Simulation summary

cubic Mg-Cu-Ga compound MgCu2Ga (space group Fm-3m) by DFT (PBEsol) -> lowest optical-branch frequency at the BZ center (negative for an imaginary mode) 114.3 cm-1, average linear CTE at 300 K 23.17 ppm/K, average Grüneisen parameter at 300 K 2.515, Cp at 300 K 99.36 J/(mol K), entropy S at T = 298.15 K 143.52 J/(mol K)
BaGe2O5 (space group Cmce) by r²SCAN, harmonic, at constant volume -> harmonic heat capacity at 298 K by r2SCAN 148.8 J/(mol K)
orthorhombic zirconium titanium sulfide ZrTi2S (space group Cmcm) by DFT (r2SCAN) -> E above hull 0.0 meV/atom, cohesive energy 5.48 eV/atom, D(EF) 0.62 per eV per atom, γ_band 5.84 mJ/(mol K²), density 5.56 g/cm³
Tb2Co2GeC (space group Immm) by r²SCAN, harmonic, at constant volume -> harmonic heat capacity at 298 K by r2SCAN 131.4 J/(mol K)
Ge-doped HfO2 glass (8 cation % Ge) by r²SCAN+rVV10 (remark: a learned potential made the glass) -> vibrational entropy at 300 K 2.42 k_B per atom, zero-point vibrational energy 68.5 meV/atom
cubic perovskite BaOsO3 by r²SCAN, quasi-harmonic to first order, at constant pressure, with the electrons' part, if any -> r2SCAN-calculated heat capacity Cp at 300 K 108.0 J/(mol K)
orthorhombic Ca-Pt-Sn compound CaPt2Sn4 (space group Pnma) by DFT (r2SCAN) -> E above hull 35 meV/atom, cohesive energy 4.39 eV/atom, D(EF) 0.42 per eV per atom, γ_band 6.93 mJ/(mol K²), density 9.64 g/cm³, energy of formation including the spin-orbit interaction -0.592 eV/atom
perovskite rubidium manganese trifluoride (RbMnF3) (space group Pm-3m) by r²SCAN+U -> phonon contribution to the entropy (T = 50 K) 15.5 J/(mol K), phonon contribution to the entropy (T = 100 K) 51.5 J/(mol K), phonon contribution to the entropy (T = 200 K) 113.0 J/(mol K), phonon contribution to the entropy (T = 298 K) 156.5 J/(mol K), phonon contribution to the entropy (T = 600 K) 239.5 J/(mol K), phonon contribution to the entropy (T = 1000 K) 302.0 J/(mol K)
rhombohedral Mg-Pt-Cu compound Mg2PtCu3 (space group R-3m) by DFT (r2SCAN) -> E above hull 0.0 meV/atom, cohesive energy 3.84 eV/atom, D(EF) 0.26 per eV per atom, γ_band 3.66 mJ/(mol K²), density 8.20 g/cm³, energy of formation including the spin-orbit interaction -0.374 eV/atom
WC-type molybdenum monophosphide (MoP) by DFT (r2SCAN) -> E above hull 0.0 meV/atom, cohesive energy 5.22 eV/atom, D(EF) 0.37 per eV per atom, γ_band 1.74 mJ/(mol K²), density 7.31 g/cm³; vs measured: Sommerfeld coefficient 2.38 mJ/(mol K²) (from the heat capacity, on a single crystal), density 7.271 g/cm³ (X-ray)
cubic Ta-Co compound Ta7Co (space group Pm-3) by PBEsol+DMFT -> linear specific heat coefficient γ 23.696 mJ/(mol K²)
Co2ZrSi2 (space group I4/mmm) by PBEsol+DMFT -> linear specific heat coefficient γ 7.495 mJ/(mol K²)
trigonal ordered Hf0.5Zr0.5NbN2 (space group P3m1) by PBEsol+DMFT -> linear specific heat coefficient γ 3.600 mJ/(mol K²)
K3LiAuO4 (space group C2/c) by DFT (r2SCAN) -> E above hull 21 meV/atom, cohesive energy 3.34 eV/atom, D(EF) 0.80 per eV per atom, γ_band 16.92 mJ/(mol K²), density 4.36 g/cm³, energy of formation including the spin-orbit interaction -1.259 eV/atom
cubic Fe-Zn compound FeZn6 (space group Fm-3m), (111)-plane biaxial strain: +3% by PBEsol+DMFT -> linear specific heat coefficient γ 15.085 mJ/(mol K²)
trigonal Ag-Au-Zn compound Ag2Au4Zn9 (space group P-3m1) by DFT (r2SCAN) -> E above hull 53 meV/atom, cohesive energy 2.30 eV/atom, D(EF) 0.18 per eV per atom, γ_band 6.1 mJ/(mol K²), density 11.23 g/cm³, energy of formation including the spin-orbit interaction -0.129 eV/atom